As measured, MgSnAu (F-43m, Z = 4, diffraction) is found to have a unit cell volume of 263.4 Å³.
As measured, Ni2MnGa (L2_1, Fm-3m, Z = 4, high-temperature cubic austenite) is found to have a unit cell volume of 197.3 Å³.
ReCl3 (R-3m, hexagonal axes, Z = 18) was studied experimentally, and its unit cell volume equals 1861 Å³.
VC (Fm-3m, 8 atoms per cell) was studied experimentally, and its unit cell volume equals 71.99 Å³.
As measured, Nb4N3 (γ, I4/mmm, 14 atoms per cell) is found to have a unit cell volume of 167 Å³.
Cs2AgSbCl6 (Fm-3m, Z = 4, single crystal, 213 K, single-crystal X-ray diffraction) was studied experimentally, and its unit cell volume equals 1213 Å³.
As measured, La (β (fcc, A1), Fm-3m, 4 atoms per cell, phase stable above 310 C) is found to have a unit cell volume of 149.2 Å³.
As measured, Zn2SeCl2O3 (Pccn, Z = 8, diffraction) is found to have a unit cell volume of 1196 Å³.
As measured, C6O5N4Cl2 (P212121, Z = 4, 170 K, diffraction) is found to have a unit cell volume of 972 Å³.
B3Pb10I3O13 (Cc, Z = 4, 100 K, diffraction) was studied experimentally, and its unit cell volume equals 2299 Å³.
Li3N (β, P63/mmc, 8 atoms per cell) was studied experimentally, and its unit cell volume equals 68.96 Å³.
As measured, YNi5 (P6/mmm, 6 atoms per cell, diffraction) is found to have a unit cell volume of 81.92 Å³.
Nb4AlC3 (P63/mmc, Z = 2) was studied experimentally, and its unit cell volume equals 204.6 Å³.
VS2 (octahedral, P-3m1, Z = 1, metal-rich sample) was studied experimentally, and its unit cell volume equals 53.06 Å³.
NbH6C2SeCl5 (Cmc21, Z = 4, 120 K, diffraction) was studied experimentally, and its unit cell volume equals 1030 Å³.
As measured, USb2 (Cu2Sb type, P4/nmm, 6 atoms per cell) is found to have a unit cell volume of 159.5 Å³.
LuNiC2 (Amm2, Z = 2, 295 K, powder X-ray diffraction) was studied experimentally, and its unit cell volume equals 92.49 Å³.
As measured, Ni2Al3 (D5_13, P-3m1, Z = 1) is found to have a unit cell volume of 69.08 Å³.
As measured, Ca3PI3 (I4132, 56 atoms per cell, diffraction) is found to have a unit cell volume of 1868 Å³.
K3Nb3Si2O13 (P-62c, Z = 2, 293 K, diffraction) was studied experimentally, and its unit cell volume equals 564.6 Å³.
As measured, HIO3 (P212121, Z = 4, diffraction) is found to have a unit cell volume of 252.6 Å³.
Al2AgCl5O (Pbca, 72 atoms per cell, diffraction) was studied experimentally, and its unit cell volume equals 1788 Å³.
Be4B (tetragonal, P4/nmm, 10 atoms per cell) was studied experimentally, and its unit cell volume equals 79.83 Å³.
Ca3Al2Si3O12 (Ia-3d, Z = 8, 103 K, diffraction) was studied experimentally, and its unit cell volume equals 1660 Å³.
Pu3Zn22 (I41/amd, Z = 4, X-ray diffraction) was studied experimentally, and its unit cell volume equals 1659 Å³.
HfNbP (Pnma, 12 atoms per cell, Guinier X-ray powder diffraction) was studied experimentally, and its unit cell volume equals 200.4 Å³.
CsSn2Br5 (I4/mcm, Z = 4, diffraction) was studied experimentally, and its unit cell volume equals 1100 Å³.
As measured, NaPrTe2 (Fd-3m, Z = 16, diffraction) is found to have a unit cell volume of 2124 Å³.
As measured, TbSiIr (Pnma, Z = 4, diffraction) is found to have a unit cell volume of 214.5 Å³.
BiOF (P4/nmm, Z = 2, diffraction) was studied experimentally, and its unit cell volume equals 87.43 Å³.
As measured, Ca2Sb (tetragonal, I4/mmm, Z = 4) is found to have a unit cell volume of 360.5 Å³.
VSe2 (1T trigonal, P-3m1, Z = 1, powder x-ray diffraction) was studied experimentally, and its unit cell volume equals 59.55 Å³.